DFT results

| Compound | Space group | System | lab value | Theory | Volume [Å^3/atom] |
|---|---|---|---|---|---|
| CoNiZnAl | F-43m | - | - | r²SCAN | 11.7 |
| AlScO3 perovskite | - | - | volume = 9.30 Å³/atom (283 K, diffraction) | rev-vdW-DF2 | 9.4 |
| GaLi3Cs2O4 | Ibam, orthorhombic | - | - | r²SCAN | 14.9 |
| NpCu2Ba2S5 | C2/m, monoclinic | - | - | r²SCAN | 23.4 |
| K2ZrP2O8 | P-3, trigonal | - | - | r²SCAN | 16.1 |
| CuNiVMg3 | F-43m, cubic | - | - | r²SCAN | 16.2 |
| Mg3N2 | P-3m1, trigonal | under biaxial strain of -1.5% in the (11-20) plane | - | r²SCAN | 11.2 |
| Ga3CuK2Se6 | C2/c, monoclinic | - | volume = 26.18 Å³/atom (293 K, diffraction) | r²SCAN | 26.3 |
| Y2FeCo2 | Immm | - | - | r²SCAN | 18.1 |
| Cd2Be3Te5 | I-4m2 | - | - | r²SCAN | 27.3 |
| PtGd2SrO5 | P4/mbm, tetragonal | - | - | r²SCAN | 14.0 |
| AuSe | C2/m, monoclinic | - | volume = 23.02 Å³/atom (diffraction) | vdW-DF-cx | 22.2 |
| SrAuAl2 | Cmcm | - | - | r²SCAN | 23.0 |
| MgZnGeO4 | Imma | - | - | SevenNet-l3i5 (machine-learned potential) | 10.6 |
| Rb2LaYO4 | P2/m | - | - | vdW-DF-cx | 18.2 |
| ZnLaMg2As3 | P63/mmc, hexagonal | - | - | HSE | 24.7 |